Q: What does BEEF-vdW give for a (010) film of Mg2ZnSi (with a thickness of about 8 Å, orientation given in the ordered crystal's own axes)?
A: The electronic density of states near the Fermi level (within about 0.2 eV) is 0.463 states/eV per atom.

Task: estimate the HSE06 hybrid DFT result for TaNi6Cd in P4/mmm, #123 (ε_biax = -2% in the (001) plane).
Answer: electronic density of states near the Fermi level (within about 0.2 eV) 0.257 states/eV per atom

Task: estimate the WC result for the (100) surface of CaFe2SiP in I4mm (5.8 Å film).
Answer: electronic density of states near the Fermi level (within about 0.2 eV) 0.685 states/eV per atom, spin polarization near E_F -38.37 % and maximum spin magnetic moment on a single atom 1.700 μB

Q: What does vdW-DF-cx give for MoFe5 in C2/m, #12 (same cell size and shape as MoCr5)?
A: The electronic density of states near the Fermi level (within about 0.2 eV) is 0.750 states/eV per atom, the spin polarization near E_F is 15.28 % and the maximum spin magnetic moment on a single atom is 2.282 μB.

Task: estimate the optB86b-vdW+SOC result for L12 Fe3Ge (parallel spins).
Answer: electronic density of states near the Fermi level (within about 0.2 eV) 0.776 states/eV per atom, maximum spin magnetic moment on a single atom 2.092 μB and maximum absolute m_orb over all atomic sites 0.059 μB
When Fe3Ge (Pm-3m) is measured, the ordered moment is 2.2 μB (for Fe, by magnetisation measurements).

Q: What does rVV10 give for Sc2PN in P4/mmm, #123 (under 4.5 GPa pressure)?
A: The electronic density of states near the Fermi level (within about 0.2 eV) is 0.076 states/eV per atom.

Q: What does r2SCAN meta-GGA give for MgMnCo4Au2N2 in I4/mmm?
A: The electronic density of states near the Fermi level (within about 0.2 eV) is 0.470 states/eV per atom, the spin polarization near E_F is -60.69 % and the maximum spin magnetic moment on a single atom is 3.068 μB.

Q: What does r2SCAN meta-GGA give for a (0001) film of Fe2Co2Ge (thickness: approx. 12 Å, indexing: ordered cell, substitution: Ru for outermost Fe)?
A: The electronic density of states near the Fermi level (within about 0.2 eV) is 0.481 states/eV per atom, the spin polarization near E_F is -19.39 % and the maximum spin magnetic moment on a single atom is 2.870 μB.

Q: What does DFT (PBEsol) give for LiGe2 in R-3m, #166 ([0001] axis strained uniaxially by +2%)?
A: The electronic density of states near the Fermi level (within about 0.2 eV) is 0.346 states/eV per atom, the average Fermi velocity is 7.486 10⁵ m/s, the strain energy is 1.035 meV/atom and the σ (uniaxial, tension positive) is 0.880 GPa.

Q: What does r2SCAN meta-GGA give for LaYFe2CSi2 in Cm, #8 ([010] axis strained uniaxially by +1.2%)?
A: The electronic density of states near the Fermi level (within about 0.2 eV) is 0.423 states/eV per atom, the strain energy is 1.495 meV/atom and the σ (uniaxial, tension positive) is 2.353 GPa.

Q: What does r2SCAN+SOC give for damiaoite (PtIn2)?
A: The electronic density of states near the Fermi level (within about 0.2 eV) is 0.370 states/eV per atom and the average Fermi velocity is 11.33 10⁵ m/s.

Task: estimate the AM05 result for CrNi3Zn2 in P4/mmm.
Answer: electronic density of states near the Fermi level (within about 0.2 eV) 0.669 states/eV per atom